{"compound": "AlCo2W", "space_group": "P4/mmm, tetragonal", "method": "DFT (r2SCAN)", "modulus of elasticity in shear [GPa]": 129, "modulus of elasticity [GPa]": 314, "Poisson's ratio σ": 0.21, "D_calc [g/cm^3]": 11, "bulk modulus [GPa]": 180, "universal anisotropy": 0.75}
{"compound": "Ga2NbPt", "space_group": "P4/mmm, tetragonal", "method": "DFT (r2SCAN)", "modulus of elasticity in shear [GPa]": 57.8, "modulus of elasticity [GPa]": 156, "Poisson's ratio σ": 0.35, "D_calc [g/cm^3]": 11.4, "bulk modulus [GPa]": 176, "universal anisotropy": 0.22}
{"compound": "YTiSi", "space_group": "P4/nmm", "method": "DFT (r2SCAN)", "B0 [GPa]": 93}
{"compound": "HNa2O3P", "space_group": "P21/c, monoclinic", "method": "DFT (r2SCAN)", "second-order elastic constant C11 [GPa]": 47.9, "second-order elastic constant C12 [GPa]": 19.5, "second-order elastic constant C13 [GPa]": 25.2, "second-order elastic constant C22 [GPa]": 55.8, "second-order elastic constant C23 [GPa]": 29.0, "second-order elastic constant C33 [GPa]": 98.6}
{"compound": "HfO2", "space_group": "Pca21", "system": "interstitial C", "method": "hybrid DFT (HSE06)", "remark": "further charges may be stable", "(+2/+4) transition level above the valence band [eV]": 2.59, "(+2/+4) transition level below the conduction band [eV]": 3.50, "(+1/+2) double donor level above the valence band [eV]": 3.25, "(+1/+2) double donor level below the conduction band [eV]": 2.84, "(0/+1) donor level above the valence band [eV]": 3.35, "(0/+1) donor level below the conduction band [eV]": 2.73}
{"compound": "AsCuPd", "space_group": "P4/nmm, tetragonal", "method": "DFT (PBEsol)", "density of states within about 0.2 eV of the Fermi energy [states/eV per atom]": 0.456, "unscreened plasma energy averaged over polarisation directions [eV]": 6.904, "ωp (basal plane) [eV]": 7.364, "free-carrier plasma energy in the c direction [eV]": 5.879, "ρ × λ (directional average) [10⁻¹⁶ Ω m²]": 8.226, "ab-plane ρ × λ [10⁻¹⁶ Ω m²]": 7.345}
{"compound": "LiO2Sc", "space_group": "I41/amd, tetragonal", "system": "substitutional carbon on the oxygen site (CO)", "method": "r2SCAN with HSE06 band edges", "unpaired-electron count n_unp at a net charge of +4": 0.00, "unpaired-electron count n_unp at a net charge of +2": 0.00, "unpaired-electron count n_unp at a net charge of +1": 3, "unpaired-electron count n_unp at a net charge of 0": 2, "unpaired-electron count n_unp at a net charge of -1": 1, "unpaired-electron count n_unp at a net charge of -2": 0.00}
{"compound": "ordered Mg0.75Zn0.25Se", "space_group": "P-43m, cubic", "system": "electrons", "method": "r2SCAN + SOC", "maximum power factor per unit relaxation time (PF/τ) for Seebeck magnitudes ≥ 100 μV/K at 900 K [×10¹⁰ W/(m K² s)]": 9.1}
{"compound": "FeNi3O16P4", "space_group": "Pm, monoclinic", "method": "r2SCAN+U", "2p orbital population per O atom (occupied states)": 5.0, "mean energy of the filled oxygen 2p states measured from the Fermi level [eV]": -3.26}
{"compound": "Y4MgMn3O12", "space_group": "P-1", "method": "r2SCAN+U", "hole mass 4° off [110] [m_0]": 0.61, "hole eff. mass (6° from ab-plane normal) [m_0]": 1.1, "hole mass 8° off [1−10] [m_0]": 3.1}
{"compound": "NNiOSc", "space_group": "P4/mmm, tetragonal", "method": "DFT (r2SCAN)", "one-dimensional r.m.s. amplitude of vibration of nickel atoms at 298 K [Å]": 0.070, "one-dimensional r.m.s. amplitude of vibration of scandium atoms at 298 K [Å]": 0.058, "one-dimensional r.m.s. amplitude of vibration of oxygen atoms at 298 K [Å]": 0.075, "one-dimensional r.m.s. amplitude of vibration of nitrogen atoms at 298 K [Å]": 0.063}
{"compound": "Cl6INa", "space_group": "C2/c, monoclinic", "method": "r2SCAN+rVV10", "enthalpy of formation [eV per atom]": -0.74}
{"compound": "AsIn3Te3", "space_group": "Cm, monoclinic", "method": "r2SCAN + SOC", "remark": "The undoped crystal's own electrons and holes change the coefficient by 10 μV/K or more up to 10¹⁸ per cm³ at 300 K, up to 10¹⁹ at 600 K and up to 10²⁰ at 900 K, and the second set's often at heavier doping and lower temperature too. Those values, of which some even have their sign reversed, hang on the gap, and on giving electrons and holes the same relaxation time. r2SCAN usually makes a gap too narrow. HSE06 gives these bands a gap of 0.37 eV", "intrinsic Seebeck coefficient at 300 K with DOS scattering [μV K⁻¹]": -170, "intrinsic Seebeck coefficient at 600 K with DOS scattering [μV K⁻¹]": -99, "intrinsic Seebeck coefficient at 900 K with DOS scattering [μV K⁻¹]": -79}
{"compound": "Ag2AuIn", "space_group": "P4/mmm, tetragonal", "method": "hybrid DFT (HSE06)", "density of states within about 0.2 eV of the Fermi energy [states/eV per atom]": 0.237, "average electron speed at the Fermi level [10⁵ m/s]": 14.38}
{"compound": "MgF2(100) [P42/mnm] on a PrOCl(001) [P4/nmm] substrate", "method": "r2SCAN+rVV10", "separation work [J/m^2]": 0.30, "shortest interfacial contact distance [Å]": 2.50, "interfacial dipole [eV]": 0.23}
{"compound": "Au14CuZn", "space_group": "Amm2, orthorhombic", "method": "DFT (r2SCAN)", "enthalpy of formation [eV per atom]": -0.03}
{"compound": "ordered Hf0.75Zr0.25O2", "space_group": "I-42m, tetragonal", "system": "Hf 4f7/2 core level", "method": "hybrid DFT (HSE06)", "VBM-referenced binding energy (BE) [eV]": 13.50}
{"compound": "Br3LiSn", "space_group": "Cmc21, orthorhombic", "system": "sheet, 2L", "method": "hybrid DFT (HSE06)", "VBM depth below vacuum [eV]": 6.87}
{"compound": "AlCuY", "space_group": "C2/m, monoclinic", "method": "MACE-MPA-0 (machine-learned potential)", "lowest optical-branch frequency at the BZ center (negative for an imaginary mode) [1/cm]": 94.29}
{"compound": "Cu2PdPt3", "space_group": "P-3m1, trigonal", "system": "(10-10)-oriented surface, terminated by Pt (out of PtCu) over Cu (out of PtCu) and PdPt", "method": "DFT (r2SCAN)", "surface formation energy [J/m^2]": 1.94}
{"compound": "CaF5Fe", "space_group": "P21/c, monoclinic", "method": "r2SCAN+U", "second-order elastic constant C11 [GPa]": 61.6, "second-order elastic constant C12 [GPa]": 52.8, "second-order elastic constant C13 [GPa]": 34.1, "second-order elastic constant C22 [GPa]": 97.1, "second-order elastic constant C23 [GPa]": 35.9, "second-order elastic constant C33 [GPa]": 116}
{"compound": "Be3Te4Zn", "space_group": "P-43m, cubic", "system": "substitutional bismuth on the zinc site (BiZn)", "method": "the study of a defect in HSE06 (with r2SCAN's lattice and size correction)", "HSE06 donor charge transition level below the conduction band minimum [eV]": 0.96, "HSE06 acceptor ionisation energy of the defect, measured from the top of the valence band [eV]": 2.10, "HSE06 trap depth of the deepest defect level, relative to the nearest band edge [eV]": 0.96}
{"compound": "Mn3O16P4Sn", "space_group": "Pm, monoclinic", "method": "r2SCAN+U shifted to the HSE06 gap", "long-wavelength refractive index": 1.98, "electronic contribution to the dielectric constant": 3.93, "refractive index n (λ = 589 nm)": 1.71, "static electronic birefringence": 0.341, "589 nm birefringence": 0.500, "direct-transition absorption onset at α = 1 × 10⁴ cm⁻¹ [eV]": 1.47}
{"compound": "KLiTe3Th", "space_group": "P21/m, monoclinic", "method": "r2SCAN+rVV10", "enthalpy of formation [eV per atom]": -1.37}
{"compound": "In2S4Te", "space_group": "I4/m, tetragonal", "system": "(101)-oriented surface", "method": "r2SCAN+rVV10", "surface formation energy [J/m^2]": 0.49}
{"compound": "Cu3MnSe4", "space_group": "P-43m, cubic", "method": "DFT (r2SCAN)", "log-log slope of magnetic moment versus volume": -0.43}
{"compound": "BrCl5Cs2Pd", "space_group": "I4mm, tetragonal", "method": "r2SCAN+rVV10", "5p orbital population per Cs atom (occupied states)": 6.0, "VBM-referenced center of mass of the occupied Cs 5p partial DOS [eV]": -5.86, "4d orbital population per Pd atom (occupied states)": 8.3, "VBM-referenced center of mass of the occupied Pd 4d partial DOS [eV]": -3.46, "4p orbital population per Br atom (occupied states)": 5.4, "VBM-referenced center of mass of the occupied Br 4p partial DOS [eV]": -1.10}
{"compound": "Cu3O4Sn", "space_group": "Cm, monoclinic", "method": "DFT (r2SCAN)", "DOS at EF with SOC [per eV per atom]": 0.24}
{"compound": "OsSb2", "space_group": "Pnnm, orthorhombic", "method": "HSE06+D3", "enthalpy of formation [eV per atom]": -0.22, "expt.": "formation enthalpy -22.2 kJ/mol, or -0.0767 eV/atom (powder, high-temperature direct synthesis calorimetry)"}
{"compound": "Ba2F10Mg3", "space_group": "C2/m, monoclinic", "system": "vacancy on the barium sublattice (VBa), crystallographic site 4i, (x, y, z) = (0.11, 0, 0.72)", "method": "r2SCAN with HSE06 band edges", "remark": "further charges may be stable", "unpaired-electron count n_unp at a net charge of -1": 1, "unpaired-electron count n_unp at a net charge of -2": 0.00}
{"compound": "AlSb", "space_group": "Pm-3n, cubic", "method": "r2SCAN+rVV10", "average volume per atom [Å³ per atom]": 36.4, "expt.": "AlSb (F-43m): volume 28.86 Å³/atom (diffraction)"}
{"compound": "Ga2InMg6", "space_group": "Immm, orthorhombic", "method": "DFT (r2SCAN)", "λ at the reflectance dip [nm]": 630, "reflectance at the dip minimum [%]": 75}